First-principles data

cesium hexafluorohafnate (Cs₂HfF₆) (space group P3̄m1)
functional: r2SCAN meta-GGA
computed bandgap energy: 8.27 eV

cubic lithium bismuthide
functional: GW (G0W0@PBE)
computed bandgap energy: 0.84 eV
lab value: band gap 0.7 eV (thermal gap)

rocksalt strontium telluride, at 1 GPa
functional: GW (G0W0@PBE)
computed bandgap energy: 2.67 eV
lab value: SrTe (Fm-3m) at ambient pressure: smallest direct gap 3.6 eV (optical spectroscopy)

cubic barium fluoride (space group Fm3̄m), at 8 GPa
functional: GLLB-SC
computed bandgap energy: 12.63 eV
lab value: BaF2 (Fm-3m) at ambient pressure: band gap 10.5 eV

As1 Ru1 Sb1 (space group Pmn2₁)
functional: HSE06 hybrid DFT
computed bandgap energy: 0.77 eV

MgSn3O4 (space group Amm2)
functional: HSE06 hybrid DFT
remark: doubtful: the cells may differ in a second way, such as a distortion that only some of them made, so their differences needn't come from the stated change
computed bandgap energy: 1.18 eV

cadmoselite (cadmium selenide), at 0.5 GPa
functional: PBE0
computed bandgap energy: 2.08 eV
lab value: CdSe (P63mc) at ambient pressure: band gap 1.7 eV (300 K)

ε-iron monosilicide (space group P2₁3), at 3 GPa
functional: optB88-vdW
computed bandgap energy: 0.20 eV
lab value: FeSi (cubic B20, P213) at ambient pressure: band gap 0.07 eV (single crystal, 10 K, infrared reflectivity with Kramers-Kronig analysis)

Ba3 Cd1 O20 Pd4 Tb8 (space group I4)
functional: r2SCAN meta-GGA
remark: 4f levels left out
computed bandgap energy: 2.25 eV

B2 MgRh
functional: r2SCAN meta-GGA
computed bandgap energy: 0.00 eV

As2 Be1 Fe1 V2 (space group P4̄m2)
functional: r2SCAN+rVV10
computed bandgap energy: 0.00 eV

Na1 P1 Sr1 (space group F4̄3m)
functional: HSE06 hybrid DFT
computed bandgap energy: 2.33 eV

Hg1 O3 V1 (space group C2/m)
functional: GW (G0W0@r2SCAN)
computed bandgap energy: 3.41 eV

CuAu-ordered In₀.₅Ga₀.₅P, -1% biaxial strain in the (001) plane
functional: rSCAN
computed bandgap energy: 1.39 eV
lab value: unstrained In0.5Ga0.5P (alloy, F-43m): band gap 1.85 eV (direct)

ordered Ge₀.₂Si₀.₈C (space group R3m)
functional: PBE0
computed bandgap energy: 3.36 eV

B1 aluminum nitride
functional: GLLB-SC
computed bandgap energy: 7.78 eV
lab value: AlN (2H, P63mc): band gap 6.2 eV (300 K)

KCdLuH6 (space group P3m1)
functional: r2SCAN meta-GGA
computed bandgap energy: 1.38 eV

Zr4Co7Ge6 (space group Im-3m), +0.5% uniaxial strain along [001]
functional: r2SCAN meta-GGA
computed bandgap energy: 0.00 eV

LaAuGe (space group P63mc), +1.5% biaxial strain in the (0001) plane, other dimensions held
functional: DFT-LDA
computed bandgap energy: 0.00 eV

Ba1 H1 Sb1 Zn1 (space group P3m1)
functional: HSE06 hybrid DFT
computed bandgap energy: 1.66 eV

Mg2ZrBr6 (space group P3m1)
functional: HSE06 hybrid DFT
computed bandgap energy: 1.60 eV

LiHf2N3 (space group C2/m)
functional: HSE06 hybrid DFT
computed bandgap energy: 1.50 eV

As1 Bi1 Hf2 Ir2 (space group P4̄m2)
functional: HSE06 hybrid DFT
computed bandgap energy: 0.12 eV

HfSiC2 (space group R3m), -0.5% biaxial strain in the (0001) plane
functional: HSE06@PBE
computed bandgap energy: 2.04 eV